We ran PBEsol+DMFT at 600 K, paramagnetic on MnNb2S4 [Pc, No. 7] (double counting: following, kelvin: 600) and found that its DMFT gap in the paramagnetic phase is 0.7 eV, its largest long-lived local moment along one axis in paramagnetic DMFT is 4.7 μB and its largest unscreened (instantaneous) local moment along one axis within DMFT is 4.71 μB.
We ran PBEsol+DMFT at 600 K with a fixed double counting, paramagnetic on RaMo3Sb3 [P63/m, No. 176] (double counting: fixed, kelvin: 600) and found that its DMFT gap in the paramagnetic phase is 0.0 eV, its m*/m_DFT from DMFT is 1.1, its electronic specific heat coefficient γ per formula unit from dynamical mean-field theory is 13.3 mJ/(mol K²), its largest long-lived local moment along one axis in paramagnetic DMFT is 0.1 μB and its largest unscreened (instantaneous) local moment along one axis within DMFT is 1.77 μB.
When NbMnP [Pnma] (double counting: fixed, kelvin: 600) is calculated with PBEsol+DMFT at 600 K with a fixed double counting, paramagnetic, the DMFT gap in the paramagnetic phase is 0.0 eV, the m*/m_DFT from DMFT is 3.1, the electronic specific heat coefficient γ per formula unit from dynamical mean-field theory is 38.9 mJ/(mol K²), the largest long-lived local moment along one axis in paramagnetic DMFT is 1.4 μB and the largest unscreened (instantaneous) local moment along one axis within DMFT is 2.34 μB.
We ran PBEsol+DMFT at 600 K, paramagnetic on Ba2TiVO6 [P4/mmm, No. 123] (double counting: following, kelvin: 600) and found that its DMFT gap in the paramagnetic phase is 0.0 eV, its m*/m_DFT from DMFT is 2.0, its electronic specific heat coefficient γ per formula unit from dynamical mean-field theory is 22.2 mJ/(mol K²), its largest long-lived local moment along one axis in paramagnetic DMFT is 0.7 μB and its largest unscreened (instantaneous) local moment along one axis within DMFT is 1.60 μB.
We ran PBEsol+DMFT at 1200 K, paramagnetic on K4NiP2 [R-3m, No. 166] (double counting: following, kelvin: 1200) and found that its DMFT gap in the paramagnetic phase is 0.0 eV, its largest long-lived local moment along one axis in paramagnetic DMFT is 0.9 μB and its largest unscreened (instantaneous) local moment along one axis within DMFT is 1.12 μB.
When infinite-layer LaNiO2 (double counting: fixed, kelvin: 600) is calculated with PBEsol+DMFT at 600 K with a fixed double counting, paramagnetic, the DMFT gap in the paramagnetic phase is 0.0 eV, the largest long-lived local moment along one axis in paramagnetic DMFT is 0.8 μB and the largest unscreened (instantaneous) local moment along one axis within DMFT is 1.15 μB.
We ran PBEsol+DMFT at 600 K with a fixed double counting, paramagnetic on Mn4AsTe3 [P-6m2, No. 187] (double counting: fixed, kelvin: 600) and found that its DMFT gap in the paramagnetic phase is 0.0 eV, its largest long-lived local moment along one axis in paramagnetic DMFT is 4.0 μB and its largest unscreened (instantaneous) local moment along one axis within DMFT is 4.12 μB.
We ran PBEsol+DMFT at 600 K with J = 0.89 eV and a fixed double counting, paramagnetic on NbMnSi [P-62m, No. 189] (j: 0.89, double counting: fixed, kelvin: 600) and found that its DMFT gap in the paramagnetic phase is 0.0 eV, its largest long-lived local moment along one axis in paramagnetic DMFT is 2.4 μB and its largest unscreened (instantaneous) local moment along one axis within DMFT is 2.91 μB.
When 3R-silver nickelate (double counting: following, kelvin: 600) is calculated with PBEsol+DMFT at 600 K, paramagnetic, the DMFT gap in the paramagnetic phase is 0.0 eV, the m*/m_DFT from DMFT is 3.3, the electronic specific heat coefficient γ per formula unit from dynamical mean-field theory is 32.0 mJ/(mol K²), the largest long-lived local moment along one axis in paramagnetic DMFT is 1.1 μB and the largest unscreened (instantaneous) local moment along one axis within DMFT is 1.54 μB.
When LaMn4Sn2 [P42/mnm, No. 136] (double counting: fixed, kelvin: 600) is calculated with PBEsol+DMFT at 600 K with a fixed double counting, paramagnetic, the DMFT gap in the paramagnetic phase is 0.0 eV, the largest long-lived local moment along one axis in paramagnetic DMFT is 3.7 μB and the largest unscreened (instantaneous) local moment along one axis within DMFT is 3.78 μB.
As measured, La2NiO4 (Cmce) has an optical gap of 4.0 eV (for charge-transfer excitations, at an unstated temperature). When LTO La2NiO4 (double counting: following, kelvin: 600) is calculated with PBEsol+DMFT at 600 K, paramagnetic, the DMFT gap in the paramagnetic phase is 1.7 eV, the largest long-lived local moment along one axis in paramagnetic DMFT is 1.8 μB and the largest unscreened (instantaneous) local moment along one axis within DMFT is 1.89 μB.
We ran PBEsol+DMFT at 600 K with a fixed double counting, paramagnetic on LiNiPd2 [I4/mmm, No. 139] (double counting: fixed, kelvin: 600) and found that its DMFT gap in the paramagnetic phase is 0.0 eV, its largest long-lived local moment along one axis in paramagnetic DMFT is 0.7 μB and its largest unscreened (instantaneous) local moment along one axis within DMFT is 1.06 μB.
We ran PBEsol+DMFT at 600 K with a fixed double counting, paramagnetic on TiMn2Ge2 [I4/mmm, No. 139] (double counting: fixed, kelvin: 600) and found that its DMFT gap in the paramagnetic phase is 0.0 eV, its largest long-lived local moment along one axis in paramagnetic DMFT is 2.4 μB and its largest unscreened (instantaneous) local moment along one axis within DMFT is 2.91 μB.
When NiAs-type vanadium phosphide [P63/mmc, No. 194] (u: 7.3, j: 0.96, double counting: fixed, kelvin: 600) is calculated with PBEsol+DMFT at 600 K with U = 7.3 eV, J = 0.96 eV and a fixed double counting, paramagnetic, the DMFT gap in the paramagnetic phase is 0.0 eV, the m*/m_DFT from DMFT is 2.6, the electronic specific heat coefficient γ per formula unit from dynamical mean-field theory is 9.5 mJ/(mol K²), the largest long-lived local moment along one axis in paramagnetic DMFT is 1.0 μB and the largest unscreened (instantaneous) local moment along one axis within DMFT is 2.26 μB.
We ran PBEsol+DMFT at 600 K with U = 5.8 eV, paramagnetic on CdCl2-type manganese chloride (u: 5.8, double counting: following, kelvin: 600) and found that its DMFT gap in the paramagnetic phase is 5.3 eV, its largest long-lived local moment along one axis in paramagnetic DMFT is 4.9 μB and its largest unscreened (instantaneous) local moment along one axis within DMFT is 4.87 μB.
We ran PBEsol+DMFT at 600 K with a fixed double counting, paramagnetic on NiPd [P4/nmm, No. 129] (double counting: fixed, kelvin: 600) and found that its DMFT gap in the paramagnetic phase is 0.0 eV, its m*/m_DFT from DMFT is 2.3, its electronic specific heat coefficient γ per formula unit from dynamical mean-field theory is 37.0 mJ/(mol K²), its largest long-lived local moment along one axis in paramagnetic DMFT is 0.6 μB and its largest unscreened (instantaneous) local moment along one axis within DMFT is 1.07 μB.